Within HSE, HgGa4Sb4Te (space group R3m) is found to have a theoretical band gap of 0.57 eV.

Within HSE, AgMoO2(AsO4) (space group P212121) is found to have a theoretical band gap of 3.37 eV.

Within r²SCAN, MoF6 (space group Im-3m) (at 6 GPa) is found to have a theoretical band gap of 4.76 eV.

Within HSE, CsZnPuTe3 (space group Cmcm) is found to have a theoretical band gap of 1.68 eV.

Within HSE, Sr3SbP (space group P21/c) is found to have a theoretical band gap of 1.29 eV.

Within HSE, KEuPSe4 (space group P21/m) is found to have a theoretical band gap of 1.55 eV. Experiment gives it an optical gap of 1.88 eV (at an unstated temperature).

Within r²SCAN, Zr2Hf2S7Se (space group Cm) (at 8 GPa) is found to have a theoretical band gap of 0.26 eV.

Within HSE, BiSb (space group Pmma) is found to have a theoretical band gap of 0.00 eV.

Within HSE, Ga4As3P (space group P-43m) is found to have a theoretical band gap of 1.67 eV. Experimentally, Ga4As3P (alloy, F-43m) has a band gap of 1.72 eV (film, photoluminescence).

Within HSE06+D3, Sb4Se3S3 (space group R3m) is found to have a theoretical band gap of 0.29 eV. Measurements on Sb4Se3S3 (alloy, Pnma) find a band gap of 1.33 eV (nanostructure, optical absorption).

silver (space group Im-3m) (uniaxial strain ∥ [001]: +3.6%) was studied in HSE12s, where its theoretical band gap equals 0.00 eV. When unstrained Ag (Fm-3m) is measured, the band gap is 0 eV (a metal, no gap).

Within r²SCAN, Fe5Ir (space group Cmmm) is found to have a theoretical band gap of 0.00 eV.

brownmillerite Sr2Co2O5 (space group Ima2) was studied in r2SCANh, where its theoretical band gap equals 2.04 eV.

Within HSE, YMg2Cr3S8 (space group R-3m) is found to have a theoretical band gap of 2.55 eV.

Within QSGW, CsGaS2-mC16 (space group C2/c) is found to have a theoretical band gap of 5.92 eV.

Ba2LaIrO6 (space group P42/m) was studied in HSE, where its theoretical band gap equals 1.56 eV.

The (100) surface of Cu2AlBS4 (space group I-4) (film 10.1 angstroms in thickness) was studied in r²SCAN, where its theoretical band gap equals 1.06 eV.

Within r²SCAN, NdYbHf2Si8C3N11 (space group P1) (remark: 4f levels left out) is found to have a theoretical band gap of 0.38 eV.

Within HSE, Li2In3Si2Sb (space group Imm2) is found to have a theoretical band gap of 0.77 eV.

Rb3PrPm2S6 (space group C2/m) was studied in r2SCAN+rVV10 (remark: 4f levels left out), where its theoretical band gap equals 2.53 eV.

Within HSE06+D3, arsenic triselenide (space group Pnma) is found to have a theoretical band gap of 1.19 eV. Experimentally, As2Se3 (amorphous) has an optical gap of 1.77 eV.

Within HSE, C13H17NO3 (space group Cc) is found to have a theoretical band gap of 5.17 eV.

Mg2HgZnSeTe3 (space group Pmm2) was studied in vdW-DF-C09, where its theoretical band gap equals 1.07 eV.

Within HSE, CaAl2SiO6 (space group P21/c) is found to have a theoretical band gap of 6.28 eV.